Table 4. First ionization energy of some elements
Element	IE (kJ/mol)
indium	558
aluminum	578